{"formula": "Al3Ti5Hf", "sg": "P63/mcm", "xc": "r2SCAN", "E_form [eV per atom]": -0.33}
{"formula": "Cs2PdTe2", "sg": "Immm", "xc": "r2SCAN+D3(BJ)-ATM", "E_form [eV per atom]": -0.98}
{"formula": "ZrSrTe4", "sg": "Cmcm", "xc": "r2SCAN+rVV10", "E_form [eV per atom]": -1.12}
{"formula": "AlTaY", "sg": "P4/nmm", "xc": "optB88-vdW", "E_form [eV per atom]": -0.24}
{"formula": "Er2SiO4S", "sg": "Cmce", "xc": "r2SCAN", "E_form [eV per atom]": -3.37}
{"formula": "Au12CuPd3", "sg": "P4/mmm", "xc": "r2SCAN", "E_form [eV per atom]": -0.07}
{"formula": "Pd14MnHf", "sg": "P4/mmm", "xc": "r2SCAN", "E_form [eV per atom]": -0.33}
{"formula": "Mo54C", "sg": "P-4m2", "case": "spin polarisation off", "xc": "r2SCAN", "E_form [eV per atom]": 0.05}
{"formula": "TaSnTiTe6", "sg": "P3m1", "xc": "r2SCAN", "remark": "doubtful: it includes the strain energy of another functional's geometry", "E_form [eV per atom]": -0.41}
{"formula": "HfMo2Se4Te2", "sg": "Cm", "xc": "optB88-vdW", "remark": "doubtful: it includes the strain energy of another functional's geometry", "E_form [eV per atom]": -0.62}
{"formula": "SnKS2", "sg": "R-3m", "xc": "r2SCAN", "E_form [eV per atom]": -0.82}
{"formula": "GaRh2CaSi", "sg": "I4mm", "xc": "r2SCAN", "E_form [eV per atom]": -0.93}
{"formula": "MoW6Ta", "sg": "P4/mmm", "xc": "BLYP", "remark": "doubtful: it includes the strain energy of another functional's geometry", "E_form [eV per atom]": -0.02}
{"formula": "Cs3OI", "sg": "Pm-3m", "xc": "SevenNet-0 (machine-learned potential)", "E_form [eV per atom]": -1.27}
{"formula": "AgSbO7Se2", "sg": "Cmcm", "xc": "r2SCAN+rVV10", "E_form [eV per atom]": -0.97}
{"formula": "Co3W", "sg": "P-6m2", "xc": "r2SCAN", "E_form [eV per atom]": 0.30}
{"formula": "CuCaBaF6", "sg": "Imma", "xc": "r2SCAN", "E_form [eV per atom]": -3.38}
{"formula": "SnMnIr2", "sg": "Cmmm", "xc": "r2SCAN", "E_form [eV per atom]": -0.25}
{"formula": "ZnVBaF6", "sg": "P312", "xc": "LDA", "E_form [eV per atom]": -3.00}
{"formula": "C16H12F3N3O3S", "sg": "P-1", "xc": "r2SCAN+rVV10", "E_form [eV per atom]": -0.34}
{"formula": "TiTa2Sb", "sg": "P42/mmc", "xc": "r2SCAN", "E_form [eV per atom]": -0.22}
{"formula": "Ga3PdRhSc3Ge", "sg": "P-6", "xc": "r2SCAN", "E_form [eV per atom]": -0.88}
{"formula": "Zn5Ca2Si3", "sg": "P4mm", "xc": "r2SCAN", "E_form [eV per atom]": -0.36}
{"formula": "Zr2TiPdSi4", "sg": "Pm", "xc": "HSE06", "remark": "doubtful: it includes the strain energy of another functional's geometry", "E_form [eV per atom]": -0.72}
{"formula": "Ga3V4Zr2N3", "sg": "C2/c", "xc": "r2SCAN", "E_form [eV per atom]": -1.07}
{"formula": "Zr2Cu3LiO6", "sg": "C2/m", "xc": "r2SCAN", "E_form [eV per atom]": -2.27}
{"formula": "V2NbTi2B6", "sg": "Cmmm", "xc": "r2SCAN", "E_form [eV per atom]": -0.92}
{"formula": "maricite-type VMnAgO4", "xc": "r2SCAN+U", "E_form [eV per atom]": -1.89}
{"formula": "Heusler Co2MnSi", "sg": "Fm-3m", "expt.": "formation enthalpy -169 kJ/mol (at 298 K, by direct synthesis calorimetry)", "xc": "optB88-vdW", "E_form [eV per atom]": -0.38}
{"formula": "Cd6Ni3RhCo2", "sg": "Immm", "xc": "r2SCAN", "E_form [eV per atom]": 0.14}
{"formula": "K4Sr2SnP4", "sg": "Cc", "xc": "r2SCAN+rVV10", "E_form [eV per atom]": -0.78}
{"formula": "RuN3Cl2", "sg": "P-1", "xc": "r2SCAN+rVV10", "E_form [eV per atom]": -0.49}